* rhombohedral GeSi4Sn3 (space group R3m): r²SCAN volume per atom 25.6 Å3/atom
* monoclinic I4Nb2Se3Te (space group Cm): r2SCAN+rVV10 volume per atom 31.0 Å3/atom
* tetragonal Ba2IrRuSi2 (space group P-4m2): r2SCAN+rVV10 volume per atom 27.8 Å3/atom
* tetragonal Cu2Pd6Pt (space group P42/mnm): r²SCAN volume per atom 14.3 Å3/atom
* monoclinic B2S4Sr (space group Cc): r²SCAN volume per atom 20.2 Å3/atom [measured: B2S4Sr (R-3): volume = 21.93 Å³/atom (diffraction)]
* tetragonal CoS2Zn (space group P-4m2): r2SCAN+rVV10 volume per atom 18.8 Å3/atom
* monoclinic Br5C2Pu4 (space group C2/m): r2SCAN+rVV10 volume per atom 24.8 Å3/atom
* orthorhombic C3Si2Ti (space group Imm2): SevenNet-0 (machine-learned potential) volume per atom 11.3 Å3/atom
* monoclinic MgNi2O3 (space group C2/c): HSE (remark: not the ground state) volume per atom 9.2 Å3/atom
* tetragonal MoNi6Zn (space group P4/mmm): MACE-MPA-0 (machine-learned potential) volume per atom 11.7 Å3/atom
* monoclinic C12H16Cl4N2Pd (space group C2/m): r2SCAN+rVV10 volume per atom 11.2 Å3/atom [measured: volume = 11.72 Å³/atom (173 K, diffraction)]
* rhombohedral HgO3Zr (space group R-3c): r²SCAN volume per atom 13.3 Å3/atom